First-principles data

With hybrid DFT (HSE06), we obtain for CsBeF₃ (Cmc2₁, orthorhombic) a calculated bandgap energy of 8.91 eV.
Calculations on zinc-blende CdTe (F-43m) (+1% biaxial strain in the (001) plane, other dimensions held) with HSE06@PBE yield a calculated bandgap energy of 1.35 eV. When unstrained CdTe (zinc blende, F-43m) is measured, the band gap is 1.5 eV.
With r2SCAN+rVV10, we obtain for Cs₃NaHBr₅ (P6₃/m, hexagonal) a calculated bandgap energy of 4.93 eV.
Calculations on ZnBe2Cl6 (Ccce) with hybrid DFT (HSE06) yield a calculated bandgap energy of 6.25 eV.
Calculations on Mg₂GaSbO₆ (R3, rhombohedral) with hybrid DFT (HSE06) yield a calculated bandgap energy of 4.46 eV.
Calculations on hcp metallic silver (P6₃/mmc, hexagonal) (hexagonal close-packed starting structure) with DFT (LDA) yield a calculated bandgap energy of 0.00 eV. Experiment gives Ag (Fm-3m) a band gap of 0 eV (a metal, no gap).
Calculations on CsZnPS₄ (I4̄, tetragonal) with r2SCAN+rVV10 yield a calculated bandgap energy of 3.17 eV.
Calculations on calcite-type manganous carbonate with PBE+U yield a calculated bandgap energy of 3.98 eV.
With GW (G₀W₀@PBEsol), we obtain for antifluorite Li2Se (Fm-3m) (at 4 GPa) a calculated bandgap energy of 4.26 eV.
Calculations on Sc₂InN₃ (P4/mmm, tetragonal) with HSEsol (remark: doubtful: the step to a band edge, which was taken from another method's bands, may not hold here) yield a calculated bandgap energy of 1.19 eV.
With HSE06@PBE, we obtain for Ge₂STe(010) (Cm, monoclinic) (film thickness 8.0 Å) a calculated bandgap energy of 1.20 eV.
With hybrid DFT (HSE06), we obtain for K₂Mg(TeO₃)₂ (R3̄m, rhombohedral) a calculated bandgap energy of 5.11 eV.
Calculations on Tl₂HfCl₂F₄ (I4/mmm, tetragonal) with hybrid DFT (HSE06) yield a calculated bandgap energy of 4.81 eV.
Calculations on InGaN₂ (Pmn2₁, orthorhombic) with hybrid DFT (HSE06) yield a calculated bandgap energy of 1.57 eV. Experiment gives In0.5Ga0.5N (alloy, wurtzite, P63mc) a band gap of 1.75 eV (film, 295 K, optical absorption).
Calculations on Tl₃AsTe₃ (R3m, rhombohedral) with hybrid DFT (HSE06) yield a calculated bandgap energy of 0.45 eV.
With r2SCANh, we obtain for cuprite-type disilver oxide (P = 12 GPa) a calculated bandgap energy of 1.18 eV. Measurements on Ag2O (Pn-3m) at ambient pressure find a band gap of 1.4 eV.
Calculations on PbTeCl₄ (I4/m, tetragonal) with hybrid DFT (HSE06) yield a calculated bandgap energy of 1.98 eV.
Calculations on GaAsP₂O₈ (C2/c, monoclinic) with G0W0 with spin-orbit coupling yield a calculated bandgap energy of 7.35 eV.
With DFT (r2SCAN), we obtain for wurtz-stannite Cu₂MgSiS₄ a calculated bandgap energy of 2.22 eV. In the lab, it shows a band gap of 3.2 eV (powder, UV/Vis/NIR diffuse reflectance).
Calculations on BaZnAl₃ (I4mm, tetragonal) with DFT (r2SCAN) yield a calculated bandgap energy of 0.00 eV.
Calculations on BaLaCrS4 (I4mm) with hybrid DFT (HSE06) yield a calculated bandgap energy of 2.18 eV.
With hybrid DFT (HSE06), we obtain for CsRbCu₂O₂ (Amm2, orthorhombic) a calculated bandgap energy of 2.23 eV.
Calculations on ZrTi₂N₃(101̄0) (P3̄m1, trigonal) (film thickness 5.3 Å) with DFT-PBE yield a calculated bandgap energy of 0.00 eV.
Calculations on D022-ScAl3 (I4/mmm) with DFT (r2SCAN) yield a calculated bandgap energy of 0.00 eV.
With hybrid DFT (HSE06), we obtain for β-SbO2 (C2/c) a calculated bandgap energy of 3.51 eV. In experiments on SbO2 (Pna21), the band gap is 3.26 eV (powder, UV-vis absorption at room temperature).
Calculations on LiAsTeS (Cm, monoclinic) with hybrid DFT (HSE06) yield a calculated bandgap energy of 0.43 eV.
With hybrid DFT (HSE06), we obtain for KCd4P3 (R-3m) a calculated bandgap energy of 0.62 eV.
Calculations on MgZnO2 (P4/mmm) (+2.4% biaxial strain in the (110) plane) with GW (G₀W₀@PBE) yield a calculated bandgap energy of 3.11 eV. Experiment gives Mg0.5Zn0.5O (alloy) a band gap of 4.5 eV (film).
Calculations on Rb₂FeO₃ (Fmmm, orthorhombic) with r2SCAN+U yield a calculated bandgap energy of 0.86 eV.
Calculations on ThSbTe (I4/mmm, tetragonal) with r2SCAN+rVV10 yield a calculated bandgap energy of 0.00 eV.
With r2SCAN+rVV10, we obtain for Y3Te4 (Pm-3m) a calculated bandgap energy of 0.00 eV.
With DFT (LDA), we obtain for 3C-SiC (F-43m) (-2% uniaxial strain along [110]) a calculated bandgap energy of 1.14 eV. In the lab, unstrained SiC (beta, F-43m) shows a band gap of 2.4 eV.